{"compound": "Ti2Se", "space_group": "P63/mmc", "method": "TM", "volume per atom [Å3/atom]": 17.2, "experiment": "Ti2Se (Pnnm): volume = 16.46 Å³/atom (diffraction)"}
{"compound": "HgGeSe", "space_group": "Pmn21", "method": "r²SCAN+rVV10", "mean energy of the filled selenium 4p states measured from the valence band edge [eV]": -3.36}
{"compound": "KNaYF5", "space_group": "C2/c", "method": "r²SCAN shifted to the HSE06 gap", "threshold energy for direct absorption of 1 per micrometer [eV]": 8.60, "theoretical energy difference ΔE (absorption onset minus band gap) [eV]": 0.15, "threshold energy for direct absorption of 10 per micrometer [eV]": 9.40, "direct-transition absorption coefficient α(589 nm) [per μm]": 0.00, "theoretical maximum power conversion efficiency of a 0.5 μm thick solar cell from direct absorption [%]": 0.0}
{"compound": "K3Ac2BiS6", "space_group": "C2/m", "method": "r²SCAN+rVV10", "volume per atom [Å3/atom]": 29.4}
{"compound": "K7SrY2B15O30", "space_group": "R32", "method": "DFT (r2SCAN)", "Pugh's ductility index (B/G)": 2.80, "P-wave velocity VP [km/s]": 5.17, "speed of sound (transverse waves) [km/s]": 2.54, "vm [km/s]": 2.86, "θD [K]": 354, "κ_min [W/m·K]": 0.99}
{"compound": "Ag2Zn2AlGaTe6", "space_group": "P1", "system": "at a pressure of 6 GPa", "method": "DFT-PBEsol", "remark": "without LO-TO splitting", "maximum zone-center phonon frequency (no LO-TO splitting) [cm-1]": 362}
{"compound": "NbW3Mo2C3", "space_group": "P3m1", "system": "neutral C interstitial, 36-atom cell, from the pure elements", "method": "r²SCAN-L", "remark": "doubtful: it includes the strain energy of another functional's geometry", "energy of formation [eV]": 0.85}
{"compound": "R-3m Cs2O(10-14) on P21/c HfO2(111)", "method": "r²SCAN+rVV10 with HSE06 band edges", "VBM of Cs2O relative to HfO2 [eV]": 2.71, "CBM of Cs2O relative to HfO2 [eV]": -0.69}
{"compound": "Ce3AmV4O16", "space_group": "P-4m2", "method": "r²SCAN+U", "5f-projected electron count per Am site in the occupied bands": 6.2, "occupied Am 5f band centre relative to EF [eV]": -1.00, "3d-projected electron count per V site in the occupied bands": 2.9, "occupied V 3d band centre relative to EF [eV]": -5.69, "2p-projected electron count per O site in the occupied bands": 4.7, "occupied O 2p band centre relative to EF [eV]": -4.68}
{"compound": "Cs4AgAuO", "space_group": "P21/m", "method": "DFT (r2SCAN)", "average atomic basin volume of cesium from Bader analysis [Å³]": 44.9, "average atomic basin volume of silver from Bader analysis [Å³]": 62.8, "average atomic basin volume of gold from Bader analysis [Å³]": 51.2, "average atomic basin volume of oxygen from Bader analysis [Å³]": 21.9}
{"compound": "amorphous 61TiO2–39SiO2 (mol%)", "method": "r²SCAN+rVV10", "remark": "a learned potential made the glass", "specific mass [g/cm3]": 3.10}
{"compound": "EuSbO2I", "space_group": "Cmcm", "method": "DFT (r2SCAN)", "electron density-of-states effective mass [m₀]": 0.87, "effective DOS Nc (T = 300 K) [per cm³]": 2e+19, "gap to the next-higher conduction band in the same spin channel [eV]": 0.06, "energy of the opposite-spin conduction band minimum above the CBM [eV]": 0.09, "density-of-states mass md* for holes [m₀]": 40, "effective DOS Nv (T = 300 K) [per cm³]": 6.4e+21}
{"compound": "Cu2MnSnTe2Se2", "space_group": "C2", "method": "r²SCAN+rVV10", "bulk modulus K [GPa]": 57}
{"compound": "RbNaLiNiO2", "space_group": "I-4m2", "system": "at the lattice parameters of KNaLiNiO2", "method": "PBEsol+DMFT", "theoretical Eg [eV]": 2.19}
{"compound": "MoB2(01-12) (R-3m) grown on BaSnO3(100) (Pm-3m)", "method": "r²SCAN+rVV10", "remark": "this method failed a lab check: work of separation", "W_sep [J/m2]": 2.63}
{"compound": "Sc4MgC2S", "space_group": "P-6m2", "method": "DFT (r2SCAN)", "mean Bader charge on scandium atoms [e]": 1.64, "mean Bader charge on magnesium atoms [e]": -0.68, "mean Bader charge on carbon atoms [e]": -2.25, "mean Bader charge on sulfur atoms [e]": -1.40}
{"compound": "Mg3GaSn4", "space_group": "Pmmm", "method": "DFT-PBEsol", "E_f [eV/atom]": -0.12}
{"compound": "alpha-quartz SiO2", "space_group": "P3221", "system": "Hf on Si's site", "method": "hybrid DFT (HSE06)", "remark": "at or just beyond a band edge in HSE06", "(0/1-) thermodynamic transition level above the valence band edge [eV]": 7.77, "(0/1-) thermodynamic transition level below the conduction band edge [eV]": 0.01}
{"compound": "ordered CdTe0.75S0.25", "space_group": "Pmn21", "method": "r²SCAN+rVV10", "mean onsite force constant of the cadmium atoms [N/m]": 80, "mean onsite force constant of the tellurium atoms [N/m]": 106, "mean onsite force constant of the sulfur atoms [N/m]": 118}
{"compound": "strontium hydride fluoride (SrHF)", "space_group": "Pnma", "method": "DFT (r2SCAN)", "Sr–F nearest-neighbor distance [Å]": 2.50, "Sr–H nearest-neighbor distance [Å]": 2.52}
{"compound": "CsK2Au3Br6", "space_group": "C2/m", "method": "hybrid DFT (HSE06)", "G_VRH [GPa]": 1.08, "modulus of elasticity (Hill average) [GPa]": 3.10, "highest phonon frequency at q = 0 for the cell used in the calculation [cm-1]": 246.2, "enthalpy of mixing ΔH_mix from the R-3m end members KAuBr2 and CsAuBr2 [meV/atom]": 1.572, "VRH Poisson's ratio": 0.432, "polycrystalline longitudinal sound velocity [km/s]": 1.596}
{"compound": "CsMnO2", "space_group": "C2/c", "method": "r²SCAN+U", "c-axis hole mass mh,c [m₀]": 2.4, "mh* normal to the bc plane [m₀]": 22, "effective mass of holes in the b direction [m₀]": 28}
{"compound": "amorphous Si55C35H10 (ρ = 2.130 g/cm³)", "method": "r²SCAN+rVV10", "remark": "a learned potential made the glass", "specific heat capacity in the harmonic approximation at 500 K [J/g·K]": 1.01, "specific heat capacity in the harmonic approximation at 600 K [J/g·K]": 1.07}
{"compound": "Au2BiTe", "space_group": "R-3m", "method": "r²SCAN+rVV10", "abs. cross section per particle volume (small sphere in water, 400–700 nm) [μm²/μm³]": 11, "abs. cross section per particle volume (small sphere in water, 700–1350 nm) [μm²/μm³]": 2.3}